First-principles data

EuIrAgH6 (F-43m) / r²SCAN / highest ν_NQR(H) 0.062 MHz
Sr8ON4 (F-43m) / r2SCAN+rVV10 / magnetic moment per atom 0.0 Bohr magnetons per atom
Ca2PdGe2 (C2/m) / r²SCAN / elastic shear modulus 38.9 GPa / Young's modulus E 98.2 GPa / lateral contraction ratio ν 0.26 / density 5.06 g/cm^3 / incompressibility K 68.2 GPa / universal anisotropic index 0.19
CrNi15Ge4 (P4/mmm) / r²SCAN / Cr 3d PDOS at EF (states/eV/Cr atom) 0.94 / Ni 3d PDOS at EF (states/eV/Ni atom) 0.66 / Ge 4s PDOS at EF (states/eV/Ge atom) 0.014 / Ge 4p PDOS at EF (states/eV/Ge atom) 0.090
molybdenum(VI) oxide (P63), +1.2% equibiaxial strain in (10-10) / GGA-PBEsol / wavenumber of the lowest-lying optical phonon at the Brillouin zone centre (negative if imaginary) 150.2 cm-1 / one-third of the trace of the high-frequency dielectric tensor 6.362 / orientationally averaged refractive index in the long-wavelength limit 2.522 [lab value: unstrained MoO3 (Pnma): electronic permittivity = 5 (300 K, average over directions), refractive index = 2.3]
Au2O(SeO3)2 (Pba2) / r2SCAN+rVV10 and r2SCAN (remark: signs depend on the cell's orientation) / piezoelectric constant e15 -0.11 C/m² / piezoelectric constant e24 -0.13 C/m² / piezoelectric constant e31 -0.03 C/m² / piezoelectric constant e32 -0.03 C/m² / piezoelectric constant e33 -0.45 C/m²
CuAu6Zn5 (Cmmm) / r²SCAN / density of electronic states at εF 0.23 per eV per atom
Cu2SiO3 (Imm2) / r2SCAN + spin-orbit coupling (remark: The undoped crystal's own electrons and holes change the coefficient by 10 μV/K or more up to 10¹⁸ per cm³ at 600 K and up to 10¹⁹ at 900 K, and the second set's often at heavier doping and lower temperature too. Those values, of which some even have their sign reversed, hang on the gap, and on giving electrons and holes the same relaxation time. r2SCAN usually makes a gap too narrow. HSE06 gives these bands a gap of 2.34 eV; The holes are so heavy that they may hop rather than move in bands, which the calculation assumes) / a-axis electrical conductivity per relaxation time σ/τ of the undoped material at 600 K 0.0015 ×10¹⁸ per Ω m s / a-axis electrical conductivity per relaxation time σ/τ of the undoped material at 900 K 0.059 ×10¹⁸ per Ω m s / relaxation-time-normalized electrical conductivity of the undoped crystal parallel to the b axis at 600 K 0.0018 ×10¹⁸ per Ω m s / relaxation-time-normalized electrical conductivity of the undoped crystal parallel to the b axis at 900 K 0.069 ×10¹⁸ per Ω m s / σcc/τ at zero doping and T = 600 K 0.0011 ×10¹⁸ per Ω m s / σcc/τ at zero doping and T = 900 K 0.043 ×10¹⁸ per Ω m s
Hf6Ni2N (C2/m) / r²SCAN / intraband plasma frequency 2.68 eV / root-mean-square Fermi velocity 2.55 ×10⁵ m/s / bulk resistivity × electron mean free path 19.6 ×10⁻¹⁶ Ω m² / smallest intraband plasma frequency 1.86 eV / maximum Drude plasma frequency 3.54 eV / ρλ product along the best axis 12.2 ×10⁻¹⁶ Ω m²
Ti4Mo3Cu (Pmmm) / r²SCAN / distance between the nearest titanium and molybdenum atoms 2.63 angstrom / distance between the nearest titanium and copper atoms 2.69 angstrom
SeICl (P1) / r2SCAN+rVV10 / DOS effective mass md* of the conduction band 1.7 mₑ / effective density of states in the conduction band at 300 K 5.6e+19 cm⁻³ / CB1–CB2 separation 1.06 eV / mh* 0.99 mₑ / mdh* 1.3 mₑ / valence-band effective DOS at 300 K 3.6e+19 cm⁻³
RbNpI2Br6 (P-1) / r2SCAN+rVV10 / occupied I 5p band center relative to the valence band maximum -1.49 eV / Br 4p orbital occupancy per atom 5.2 / occupied Br 4p band center relative to the valence band maximum -1.90 eV
CaRuO4 (I41/amd) / r²SCAN / energy above the convex hull 57 meV atom⁻¹ / cohesive energy 5.05 eV per atom / density 3.85 g/cm^3
Ti4GaSn (P-6m2) / PET-MAD-S 1.6 (machine-learned potential) / wavenumber of the lowest-lying optical phonon at the Brillouin zone centre (negative if imaginary) 77.75 cm-1
Sr5Ag2Bi5 (C2/m) / r2SCAN+rVV10 / bulk modulus 38 GPa
LaBi3S6 (P21/m) / r2SCAN+rVV10 / elastic constant C44 14.0 GPa / elastic constant C55 13.5 GPa / elastic constant C66 28.8 GPa / elastic constant C15 1.1 GPa / elastic constant C25 3.3 GPa / elastic constant C35 -2.9 GPa
C4H6NiO6 (P21/c) / r2SCAN+U+rVV10 / phonon cutoff frequency 3264 cm-1 / maximum ωLO(Γ) 3264 cm-1 / phonon band center 1008 cm-1 / Debye temperature θD from the average phonon frequency 1935 K / widest gap in the phonon density of states 1360 cm-1 / zero-point energy correction 187.5 meV atom⁻¹
Cu2CoSiS4 (I-42m) / r²SCAN (remark: without LO-TO splitting) / highest optical phonon frequency at Γ 488 cm-1
Sn6TaOF15 (Cc) / r²SCAN / distance between the nearest tantalum and oxygen atoms 1.82 angstrom / distance between the nearest tantalum and fluorine atoms 1.92 angstrom / distance between the nearest tin and fluorine atoms 2.05 angstrom
TiRuTeO7 (P21/c) / r2SCAN+rVV10 / density 5.88 g/cm^3 / energy relative to competing phases 61 meV atom⁻¹ / cohesive energy 5.14 eV per atom
AlP3O6F6 (R-3c) / r2SCAN+rVV10 / V/N 16 A^3/atom
Ga5P3AsSb (R3m) / r²SCAN / unit-cell parameter a 3.980 angstrom / c-axis lattice parameter 48.88 angstrom / density 4.742 g/cm^3 / mean distance to the closest neighbouring atom 2.400 angstrom
diyttrium carbide electride, -0.75% equibiaxial strain in (10-10) / WC / electronic density of states near the Fermi level (within about 0.2 eV) 0.938 states/eV per atom / mean Fermi velocity ⟨vF⟩ 2.152 10⁵ m/s
zinc-blende BP (F-43m) / rVV10 / formation energy per atom -0.4 eV per atom [lab value: formation enthalpy = -115.5 kJ/mol (298 K, fluorine combustion calorimetry)]
Ca2Mg2Cu (Cmc21) / r²SCAN / formation energy per atom -0.1 eV per atom
GeSi6C7 (I-4m2) / PET-OMAD-S (machine-learned potential) / isotropic shear modulus μ (Hill approximation) 167.0 GPa / E_Hill 395.2 GPa / C11 464.2 GPa / C12 29.91 GPa / C13 131.0 GPa / C33 358.9 GPa
amorphous Al2O3, Y on Al's site, mean over sites / HSE (remark: this method failed its lab check; a learned potential made the glass) / (0/+1) charge transition level above the VBM 0.69 eV / (0/+1) charge transition level below the CBM 4.77 eV
Cs2NH5 (Cm) / PET-MAD-S 1.6+D3(BJ) (machine-learned potential) (remark: without LO-TO splitting) / highest optical phonon frequency at Γ 3369 cm-1
C16H17NO3S (P-1) / r2SCAN+rVV10 / energy above the convex hull 164 meV atom⁻¹ / cohesive energy 4.93 eV per atom / density 1.42 g/cm^3
CsInGe (P4/nmm) / HSE / computed energy band gap 0.0 eV
TlEr2Cu3S5 (Cmcm) / r²SCAN / hole mass parallel to the c-axis 1.3 mₑ / hole effective mass along the a axis 1.9 mₑ / hole eff. mass (b direction) 2.2 mₑ
LiRu2Si (Fm-3m) / r²SCAN / density 8.23 g/cm^3 / energy relative to competing phases 81 meV atom⁻¹ / cohesive energy 5.05 eV per atom / density of states at the Fermi level 0.89 per eV per atom